DFT results

At the DFT (r2SCAN) level, SrPdAgSb2 in P4/nmm shows a formation energy per atom of -0.69 eV atom⁻¹. According to r²SCAN+rVV10, monoclinic ZnIrCl₆ in C2 has a net spin moment of 0.12 μB/atom. At the BLYP+D3(BJ) level, tetragonal SrCuOF in P4/nmm shows a minimum optical phonon frequency ω_min at the Γ point (imaginary modes negative) of -259.7 cm⁻¹. At the r²SCAN+rVV10 with HSE06 band edges level, As vacancy in As2TeSe2 in C2/m (site 4i at 0.12 0 0.43) (remark: The perfect crystal gains by a distortion that a defect or a carrier set off in another calculation, so it is probably unstable at 0 K, and these numbers are for the undistorted form; From another starting structure this defect rearranged the whole cell, so a lower form exists, its energies are upper limits, and its levels may be wrong) shows a charge-state transition level (+1/-3) under the CBM of 0.53 eV. According to hybrid DFT (HSE06), monoclinic KTlGe₂H₆ in Pm has a formation energy per atom of 0.03 eV atom⁻¹. At the DFT (r2SCAN) level, a neutral Sb vacancy in InB4PSb4 in I-4 (30-atom cell, from the pure elements) shows an E_form of 1.62 eV. According to hybrid DFT (HSE06), Zr2GeN in P63/mmc has a minimum optical phonon frequency ω_min at the Γ point (imaginary modes negative) of 86.18 cm⁻¹. According to DFT (r2SCAN), SrIrGaAl3 in Pmma has a second-order elastic constant C44 of 64.8 GPa, a second-order elastic constant C55 of 33.9 GPa and a second-order elastic constant C66 of 73.2 GPa. At the r²SCAN + spin-orbit coupling level, holes in MgGe2Se3 in Immm (remark: The undoped crystal's own electrons and holes change the coefficient by 10 μV/K or more up to 10¹⁹ per cm³ at 900 K, and the second set's often at heavier doping and lower temperature too. Those values hang on the gap, and on giving electrons and holes the same relaxation time. r2SCAN usually makes a gap too narrow. HSE06 gives these bands a gap of 0.88 eV) shows a maximum PF/τ at 300 K of 15 ×10¹⁰ W/(m K² s), a maximum PF/τ at 600 K of 43 ×10¹⁰ W/(m K² s) and a maximum PF/τ at 900 K of 73 ×10¹⁰ W/(m K² s). At the DFT (r2SCAN) level, cubic Y₂CuAu in Fm3̄m (on the lattice of Y2CuGa) shows a minimum optical phonon frequency ω_min at the Γ point (imaginary modes negative) of 56.38 cm⁻¹. According to DFT (r2SCAN), tetragonal Co₂CuSi₂ in P4/mbm has a NN Co–Si separation of 2.30 Å and a NN Cu–Si separation of 2.50 Å. At the r²SCAN+U level, CoReF6 in R-3 shows a hole effective mass in the ab plane of 16 m_e and a hole mass parallel to the c-axis of 12 m_e. At the DFT (r2SCAN) level, CuAl2AsSe2 in I-4m2 shows a formation energy per atom of -0.70 eV atom⁻¹. At the DFT (r2SCAN) level, hexagonal NbNiAu in P6̄m2 shows an EFG Vzz (Nb) of 2.87 ×10²¹ V/m², an EFG asymmetry parameter η at the Nb site of 0.00, a Nb quadrupolar coupling magnitude of 22.2 MHz, a highest NQR transition frequency for Nb of 3.71 MHz, an EFG Vzz (Ni) of 2.59 ×10²¹ V/m² and an EFG asymmetry parameter η at the Ni site of 0.00. According to DFT (r2SCAN), rhombohedral cesium dodecachlorododecaborate in R3̄ (at 300 K) has a median free path of the heat carriers of 5.2 nm, a κ-weighted median phonon speed of 1.1 km/s and a median lifetime of heat-carrying phonons of 4.7 ps. At the DD-RSH-CAM level, t-hafnium oxide (+3% uniaxial strain along [001]) shows a calculated Eg^dir of 7.442 eV. As measured, unstrained HfO2 (monoclinic, P21/c) has a smallest direct gap of 5.61 eV (powder, 300 K, diffuse reflectance).